CdInGaSe$_2$Te$_2$ (C2, #5) (at 3 GPa) was studied in DFT (PBEsol) (remark: without LO-TO splitting), where its highest zone-center phonon equals 245 cm⁻¹.

Within r²SCAN+U, La$_2$CuFeO$_6$ (P2$_1$/c, #14) (remark: without LO-TO splitting) is found to have a highest zone-center phonon of 609 cm⁻¹.

V5Co8 (R-3m) was studied in MEAM (force field) (remark: without LO-TO splitting), where its highest zone-center phonon equals 362 cm⁻¹.

La2CuAsS5 (Cmc21) was studied in DFT (r2SCAN) (remark: has imaginary modes; without LO-TO splitting), where its highest zone-center phonon equals 325 cm⁻¹.

BaPr$_2$CoS$_5$ (I4/mcm, #140) was studied in DFT (r2SCAN) (remark: without LO-TO splitting), where its highest zone-center phonon equals 383 cm⁻¹.

Within HSE03, SrMgAgSn$_2$ (I$\bar{4}$m2, #119) (remark: without LO-TO splitting) is found to have a highest zone-center phonon of 232 cm⁻¹.

Li6YLuAs4 (C2/m) was studied in PET-OMAD-S (machine-learned potential) (remark: without LO-TO splitting), where its highest zone-center phonon equals 468 cm⁻¹.

MgB2GeN4 (I-42m) (at 16 GPa) was studied in DFT (PBEsol) (remark: without LO-TO splitting), where its highest zone-center phonon equals 976 cm⁻¹.

Within Tersoff (force field), zincblende GaAs (F$\bar{4}$3m, #216) (+3.6% uniaxial strain along [111]) (remark: without LO-TO splitting) is found to have a highest zone-center phonon of 342 cm⁻¹. When unstrained GaAs (F-43m) is measured, the highest zone-centre phonon is 269.1 cm⁻¹ (polycrystal, 295 K, micro-Raman).

BaCaSn (P6$_3$mc, #186) was studied in DFT (r2SCAN) (remark: has imaginary modes; without LO-TO splitting), where its highest zone-center phonon equals 180 cm⁻¹.

Within DFT (LDA), B2 PdAl (Pm-3m) (+1.2% biaxial strain in the (001) plane) (remark: doubtful: the k-mesh, or the interpolation on it, may be too coarse; without LO-TO splitting) is found to have a highest zone-center phonon of 241 cm⁻¹.

Within hybrid DFT (HSE06), D03 Fe$_3$Si (-1.2% uniaxial strain along [110]) (remark: without LO-TO splitting) is found to have a highest zone-center phonon of 333 cm⁻¹.

Within DFT (PBEsol), Ti$_3$Pt (Pm$\bar{3}$n, #223) (-2% biaxial strain in the (111) plane) (remark: without LO-TO splitting) is found to have a highest zone-center phonon of 322 cm⁻¹.

Y$_2$AgSn (P4/mmm, #123) was studied in PET-OMAD-S (machine-learned potential) (remark: without LO-TO splitting), where its highest zone-center phonon equals 180 cm⁻¹.

Within DFT (PBEsol), Sc$_3$PbO (Pm$\bar{3}$m, #221) (remark: without LO-TO splitting) is found to have a highest zone-center phonon of 432 cm⁻¹.

Within rVV10, Sc$_2$Te$_2$S (R$\bar{3}$m, #166) (remark: without LO-TO splitting) is found to have a highest zone-center phonon of 256 cm⁻¹.

Ga$_3$SbTe$_2$ (P$\bar{3}$m1, #164) was studied in PET-OMat-S (machine-learned potential) (remark: without LO-TO splitting), where its highest zone-center phonon equals 145 cm⁻¹.

La$_2$Ni$_2$GeAs (P$\bar{6}$m2, #187) was studied in DFT (PBEsol) (remark: without LO-TO splitting), where its highest zone-center phonon equals 245 cm⁻¹.

YAgSeTe (R-3m) was studied in PET-OMat-S (machine-learned potential) (remark: without LO-TO splitting), where its highest zone-center phonon equals 189 cm⁻¹.

Sn5Ge4Si (Imm2) was studied in DFT (r2SCAN) (remark: without LO-TO splitting), where its highest zone-center phonon equals 345 cm⁻¹.

CsH$_2$I (Pmmn, #59) (+0.8% biaxial strain in the (001) plane) was studied in DFT (r2SCAN) (remark: without LO-TO splitting), where its highest zone-center phonon equals 4344 cm⁻¹.

Within Stillinger-Weber (force field), Cd$_3$Zn$_2$STe$_4$ (Cm, #8) (-3.6% biaxial strain in the (010) plane) (remark: without LO-TO splitting) is found to have a highest zone-center phonon of 415 cm⁻¹.

Within DFT (r2SCAN), KSc$_5$S$_8$ (C2/m, #12) (remark: has imaginary modes; without LO-TO splitting) is found to have a highest zone-center phonon of 387 cm⁻¹.

BaGeAs2 (I-42d) was studied in r²SCAN+rVV10 (remark: without LO-TO splitting), where its highest zone-center phonon equals 268 cm⁻¹.

PdSb$_2$ (Pnnm, #58) (-2.4% uniaxial strain along [010]) was studied in hybrid DFT (HSE06) (remark: without LO-TO splitting), where its highest zone-center phonon equals 222 cm⁻¹.

NbAsS (Immm, #71) (-1.5% uniaxial strain along [001]) was studied in SevenNet-0 (machine-learned potential) (remark: without LO-TO splitting), where its highest zone-center phonon equals 300 cm⁻¹.

Within PET-OMAD-S (machine-learned potential), MgHg$_3$TeSe$_3$ (Cm, #8) (remark: without LO-TO splitting) is found to have a highest zone-center phonon of 272 cm⁻¹.

AgAlSn (F$\bar{4}$3m, #216) (on the lattice of PtAlSn) was studied in PET-OMat-S (machine-learned potential) (remark: without LO-TO splitting), where its highest zone-center phonon equals 209 cm⁻¹.

Within PET-MAD-S 1.6 (machine-learned potential), Hf$_2$PbC MAX phase (-0.75% biaxial strain in the (0001) plane) (remark: without LO-TO splitting) is found to have a highest zone-center phonon of 581 cm⁻¹.

KGaO2 (P63/mmc) was studied in r²SCAN+D3(BJ)-ATM (remark: without LO-TO splitting), where its highest zone-center phonon equals 608 cm⁻¹.

Ba4NiO5 (P4/nmm) was studied in DFT (r2SCAN) (remark: without LO-TO splitting), where its highest zone-center phonon equals 505 cm⁻¹.

SrLaCo (Cmcm) was studied in HSEsol (remark: without LO-TO splitting), where its highest zone-center phonon equals 178 cm⁻¹.